{"formula": "BaGeS3", "sg": "P21/c", "xc": "r2SCAN+rVV10", "incompressibility [GPa]": 38}
{"formula": "CaTi2O5 (calcium titanium oxide)", "sg": "No. 5", "xc": "HSE", "calculated VBM–CBM gap [eV]": 3.61}
{"formula": "amorphous HfO2", "case": "holes trapped by the film itself", "xc": "HSE", "remark": "this method missed its lab check; a learned potential made the glass", "standard deviation over sites of the vertical charge transition level above the VBM, charge +1 to 0 [eV]": 0.40}
{"formula": "CuHo3GeS7", "sg": "No. 173", "xc": "r²SCAN", "√⟨u²⟩ per Cartesian component for Ho at 298 K [Å]": 0.091, "√⟨u²⟩ per Cartesian component for Cu at 298 K [Å]": 0.111, "√⟨u²⟩ per Cartesian component for Ge at 298 K [Å]": 0.081, "√⟨u²⟩ per Cartesian component for S at 298 K [Å]": 0.089}
{"formula": "Sn2Mn6CN", "sg": "No. 123", "xc": "r²SCAN", "reflectance at a wavelength of 450 nm [%]": 43, "reflectance at a wavelength of 550 nm [%]": 46, "reflectance at a wavelength of 633 nm [%]": 51, "reflectance at a wavelength of 650 nm [%]": 52}
{"formula": "YSc3O6 (yttrium scandium oxide)", "sg": "No. 206", "xc": "r²SCAN", "volume per atom [Å^3/atom]": 12.6}
{"formula": "MoTi on amorphous SiO2", "xc": "r2SCAN with HSE06 band edges", "remark": "a learned potential made the glass; doubtful", "p-type Schottky barrier height [eV]": 5.372}
{"formula": "Cr0.75Ta0.25B2", "sg": "P6/mmm", "case": "random alloy", "xc": "r²SCAN", "mean nearest-neighbor Cr–B bond distance [Å]": 2.34, "mean nearest-neighbor Ta–B bond distance [Å]": 2.38}
{"formula": "ordered Hf0.875Zr0.125O2", "sg": "No. 1", "case": "hafnium self-interstitial (Hf_i), at the chemical potential limit most favorable to the defect", "xc": "r2SCAN with HSE06 band edges", "E_f(q = +4, E_F = E_VBM) [eV]": -10.04, "E_f(q = +3, E_F = E_VBM) [eV]": -6.13}
{"formula": "Pt-Ni compound PtNi15", "sg": "No. 187", "xc": "SevenNet-l3i5 (machine-learned potential)", "volume per atom [Å^3/atom]": 11.2}
{"formula": "CaPuO2(SeO3)2", "sg": "P-1", "xc": "r²SCAN", "heat of formation [eV per atom]": -1.99}
{"formula": "Ba8LaYS10 (barium lanthanum yttrium sulfide)", "sg": "No. 75", "xc": "MACE-MPA-0 (machine-learned potential)", "modulus of rigidity (Hill average) [GPa]": 24.54, "Hill-averaged Young's modulus [GPa]": 61.36, "elastic constant C11 [GPa]": 86.19, "elastic constant C12 [GPa]": 24.12, "elastic constant C13 [GPa]": 17.69, "elastic constant C33 [GPa]": 77.78}
{"formula": "AlGa4BN2As4", "sg": "No. 8", "xc": "r2SCAN+D3(BJ)-ATM", "heat of formation [eV per atom]": -0.16}
{"formula": "Er-Mn compound ErMn2", "sg": "No. 63", "xc": "r²SCAN", "volume per atom [Å^3/atom]": 19.4, "expt.": "ErMn2 (P63/mmc): volume = 17.35 Å³/atom (diffraction)"}
{"formula": "C7H7N5O3", "sg": "No. 2", "xc": "r2SCAN+rVV10", "VB1–VB2 splitting [eV]": 0.24}
{"formula": "wurtzite-derived MgGeN2", "xc": "r²SCAN", "average static dielectric constant": 8.6, "mean energy ⟨ħω⟩ of the polar phonon modes [meV]": 94, "mean energy of the phonon modes ⟨E_ph⟩ [meV]": 55}